DFT-PBEsol gives ordered BeTe₀.₇₅Se₀.₂₅ [P4̄3m] an atomic volume of 20.8 Å^3/atom.

PBE0 gives orthorhombic caustic soda an atomic volume of 11.0 Å^3/atom. Experiment gives NaOH (P21/m) a volume of 10.98 Å³/atom (diffraction).

DFT-PBEsol gives Ga₂AlAs₂Sb [I4̄m2] an atomic volume of 24.7 Å^3/atom.

r2SCAN+rVV10 gives CsSrBi [Pnma] an atomic volume of 45.3 Å^3/atom.

DFT-r2SCAN predicts that CsHgScSe3 [Cmcm] has an atomic volume of 30.0 Å^3/atom.

DFT-PBEsol predicts that rock-salt SrS [Fm-3m] (at 8 GPa) has an atomic volume of 23.7 Å^3/atom. In the lab, SrS (Fm-3m) at ambient pressure shows a volume of 27.26 Å³/atom (diffraction).

DFT-r2SCAN predicts that MnRhZn [P4/mmm] has an atomic volume of 14.0 Å^3/atom.

DFT-PBE gives Mo (molybdenum) [Im3̄m] an atomic volume of 15.8 Å^3/atom. In the lab, it shows a volume of 15.58 Å³/atom (diffraction).

PET-OMat-S (machine-learned potential) predicts that D022 titanium trialuminide [I4/mmm] has an atomic volume of 15.8 Å^3/atom.

GFN1-xTB (tight binding) gives InAl2PAs2 [P3m1] an atomic volume of 23.1 Å^3/atom.

DFT-r2SCAN gives Hf6RuBe22 [Fm-3m] an atomic volume of 10.9 Å^3/atom.

DFT-PBEsol gives KPd₂Si₂ [I4/mmm] an atomic volume of 18.3 Å^3/atom.

DFT-r2SCAN predicts that BaHgPb [P3̄m1] has an atomic volume of 35.0 Å^3/atom.

DFT-r2SCAN predicts that Li₄(BH₄)(NH₂)₃ [I2₁3] has an atomic volume of 8.0 Å^3/atom. Measurements on it find a volume of 8.44 Å³/atom (293 K, diffraction).

DFT (LDA) predicts that bcc elemental potassium has an atomic volume of 63.6 Å^3/atom. When it is measured, the volume is 72.23 Å³/atom (78 K, diffraction).

DFT-PBEsol predicts that KNaF2 [P4/mmm] has an atomic volume of 16.1 Å^3/atom.